V2MoO8 (space group Cmm2) by HSE -> computed electronic band gap 2.19 eV
CaTiN2 (space group I-42d) by GGA-PBEsol -> atomic volume 14.0 Å³/atom; vs observed: CaTiN2 (Pmmn): volume = 13.41 Å³/atom (293 K, diffraction)
NiO2 (space group Fm-3m) by r²SCAN (remark: doubtful: it includes the strain energy of another functional's geometry) -> energy relative to the P-3m1 phase 590.9 meV/atom
Mg2GeSe4 (space group Pnma), at 300 K by r²SCAN -> frequency at 50% cumulative lattice thermal conductivity 42 cm⁻¹, frequency at 90% cumulative lattice thermal conductivity 87 cm⁻¹
YNi5Ge2 (space group Immm) by r²SCAN -> EFG V_zz (Y) -4.60 ×10²¹ V/m², EFG asymmetry parameter η at the Y site 0.73, EFG V_zz (Ge) 5.57 ×10²¹ V/m², EFG asymmetry parameter η at the Ge site 0.27, abs(C_Q) for Ge 26.4 MHz, max. NQR freq. (Ge) 4.38 MHz
Sc5HfIn3 (space group P6_3/mcm) by r²SCAN -> net magnetization 0.089 T, spin polarisation at the Fermi level 72 %
CaCdPH(11-20) slab (space group P6_3mc), slab thickness = 8.4 Å by HISS -> E_vac − E_CBM 2.37 eV
As2O3 (space group C2), two-dimensional crystal, 4-layer by DFT-LDA -> E_vac − E_CBM 2.59 eV
MnSbS2Cl (space group Pnma) by r²SCAN -> average manganese spin moment with its induced spin polarisation included 4.94 Bohr magnetons
ZnSe (space group R3m) by HISS+SOC -> computed lowest direct bandgap 2.749 eV; vs observed: ZnSe (zincblende, F-43m): band gap = 2.7 eV (298 K)
B2 TmCd by r²SCAN -> ΔE_f -0.38 eV atom⁻¹
BaO (space group P6_3/mmc), free carriers (electrons) by r2SCAN with spin–orbit coupling -> Seebeck coefficient (1e+18 cm⁻³ doping, 900 K) -583 uV/K, Seebeck coefficient (1e+19 cm⁻³ doping, 900 K) -388 uV/K, Seebeck coefficient (1e+20 cm⁻³ doping, 900 K) -217 uV/K, Seebeck coefficient (1e+21 cm⁻³ doping, 900 K) -104 uV/K
PbGaO(BO3) (space group Pnma) by r²SCAN -> bulk modulus B 78 GPa
BeP2 (space group P2_1/c) by r²SCAN -> frequency of the most intense IR-active phonon 617 cm⁻¹, band strength A of the most intense IR absorption 81.4 km/mol, total integrated IR intensity 280 km/mol, highest infrared-active longitudinal optical mode frequency 665 cm⁻¹
V6Mo5Si (space group Immm) by r²SCAN -> imaginary part of the interband dielectric function at 3 eV 26, imaginary part of the interband dielectric function at 5 eV 15
ZnAlON (space group Pca2_1), temp. 300 K by r²SCAN -> size of cubic forces relative to harmonic forces in per cent for classical thermal motion 15, 100 × τ_4ph⁻¹/τ_total⁻¹ for heat-carrying modes 5, wave-like tunneling share of κ_L in percent 1